## hexagonal YSi2(10-10)/InGaZnO4(11-20)
r²SCAN+rVV10 results
shortest distance across: 1.68 Å
interface dipole: 0.55 eV

## Ca2Ni4Ga3Si (P-4m2)
r2SCAN results
nearest neighbours (Ni–Ga): 2.36 Å
nearest neighbours (Ni–Si): 2.36 Å
nearest neighbours (Ca–Ga): 3.11 Å

## ordered KRbSe0.5Te0.5 (R3m, rhombohedral)
AM05 results
mean electronic relative permittivity: 3.376
long-wavelength refractive index (mean over directions): 1.837
birefringence (extraordinary less ordinary index): 0.001

## Ba3YIr2O9 (P63/mmc), Ir and Y on each other's sites, charge: 0
r2SCAN results
energy to exchange two nearby atoms: 2.76 eV

## YNi2Ga3 (P6/mmm, hexagonal)
r2SCAN results
wavelength (dip in reflectance): 470 nm
reflectance (dip in reflectance): 45 %

## FeAl(BO3)2 (R32, rhombohedral)
r²SCAN+U results
density: 3.93 g/cm³
energy above competing phases: 7 meV/atom

## Hf3Ir2AuAl3 (P-62m)
r2SCAN results
bulk modulus: 175 GPa

## K5AuP2 (R-3m)
r2SCAN results
mean electron effective mass: 0.29 electron masses

## La2Lu2Ge2O (I4/mmm, tetragonal)
PBEsol results
volume: 22.6 Å³ per atom

## CuAuI2 (Pm, monoclinic)
r²SCAN+rVV10 results
energy above hull: 92 meV/atom
cohesive energy: 2.76 eV/atom
density: 7.31 g/cm³
formation energy with spin-orbit coupling: -0.022 eV/atom

## Sr8AuP5 (I-4, tetragonal)
r²SCAN+rVV10 results
formation energy: -1.24 eV per atom

## Rb2F3 (Cmc21, orthorhombic)
r2SCAN results
field gradient Vzz (Rb): 3.49 ×10²¹ V/m²
field gradient's asymmetry (Rb): 0.38
quadrupole coupling size (Rb): 11.3 MHz
highest NQR line (Rb): 5.77 MHz

## Ti2ZrNi (P4/mmm)
PBEsol results
volume: 16.1 Å³ per atom

## Mg4PdGa3 (Pmm2)
r2SCAN results
remark: metallic, and in good metals electrons carry most of the heat
bulk over shear modulus: 2.35
longitudinal sound speed: 4.50 km/s
transverse sound speed: 2.35 km/s
mean sound speed: 2.63 km/s
Debye temperature: 297 K
minimum lattice thermal conductivity: 0.74 W/(m K)

## Ba3GaSn3 (C2/m)
r2SCAN results
formation energy: -0.73 eV per atom

## ordered Cd0.5Zn0.5O (P3m1, trigonal)
r2SCAN results
r2SCAN gap without the coupling: 0.43 eV

## Co5Al (Cmmm, orthorhombic)
r2SCAN results
shear modulus: 78.4 GPa
Young's modulus: 206 GPa
Poisson ratio: 0.32
density: 7.92 g/cm³
hydrostatic bulk modulus: 187 GPa
universal anisotropy index: 3.9

## Na2YSbS4 (P2/m)
PBEsol results
lowest optical phonon at the zone centre (negative if imaginary): 58.77 cm⁻¹
mean electronic relative permittivity: 7.220
long-wavelength refractive index (mean over directions): 2.687

## Nb6Ir7Al16 (Fm-3m, cubic)
r2SCAN results
remark: metallic, and in good metals electrons carry most of the heat
bulk over shear modulus: 1.89
longitudinal sound speed: 6.06 km/s
transverse sound speed: 3.37 km/s
mean sound speed: 3.76 km/s
Debye temperature: 452 K
minimum lattice thermal conductivity: 1.2 W/(m K)

## CsAl3(Se2O5)3(SeO3)2 (P-62c, hexagonal)
r²SCAN shifted to the HSE06 gap results
refractive index at long wavelengths: 1.80
electronic permittivity: 3.23
refractive index at 589 nm: 1.83
birefringence at long wavelengths: 0.025
birefringence at 589 nm: 0.026
Abbe number: 38

## B2 ScPt
PBEsol results
bulk modulus: 153 GPa

## AgScCr2O8·2H2O (P-1, triclinic)
r2SCAN results
isochoric specific heat at 298 K: 0.695 J/(g K)

## Pd14CuBi (Amm2, orthorhombic), neutral antisite Cu on the Pd sublattice (site 1 of 7), 32 atoms per supercell
HSE06 results
density of states within about 0.4 eV of the Fermi level: 0.887 states/eV per atom

## AgAlSe2 (P3m1)
MVS results
calculated smallest direct gap: 2.289 eV
lab value: AgAlSe2 (I-42d): band gap 2.7 eV (powder, diffuse reflectance)

## SrHf0.75Zr0.25O3 (Pnma, orthorhombic), statistically disordered mixed crystal
HSE06 results
calculated band gap with spin-orbit coupling: 5.73 eV
calculated least direct gap: 5.78 eV

## Pt2CuSn4 (R-3m)
r2SCAN results
permittivity at 633 nm (ε1): -7.3
permittivity at 633 nm (ε2): 15

## Ti4InPb (C2/m, monoclinic), 2/2 superlattice
PBEsol results
density of states within about 0.4 eV of the Fermi level: 1.087 states/eV per atom

## CeMg2Ag4 (I4/mmm, tetragonal)
r2SCAN results
electrons per atom (filled shells, Ce 5d): 2.5
band centre from the Fermi level (filled shells, Ce 5d): -2.22 eV
electrons per atom (filled shells, Ce 4f): 1.2
band centre from the Fermi level (filled shells, Ce 4f): -0.51 eV
electrons per atom (filled shells, Ag 4d): 9.8
band centre from the Fermi level (filled shells, Ag 4d): -5.15 eV

## La2Ir5AlB2 (P4/mbm, tetragonal)
r2SCAN results
absorption of a small sphere in water (400 to 700 nm): 12 μm²/μm³
absorption of a small sphere in water (700 to 1350 nm): 5.9 μm²/μm³

## Ca2ScWO6 (P21/c, monoclinic)
r²SCAN+U results
quadrupole coupling size (Sc): 15.5 MHz
highest NQR line (Sc): 3.31 MHz
field gradient Vzz (W): 14.1 ×10²¹ V/m²
field gradient's asymmetry (W): 0.64

## NaLiCaBr4 (Imma, orthorhombic)
r²SCAN+rVV10 results
formation energy: -1.98 eV per atom

## (010) CuAlSeS surface (Cc, monoclinic), terminated by Cu over AlSeS, from the bulk band edges
HSE06 results
surface electron affinity: 3.49 eV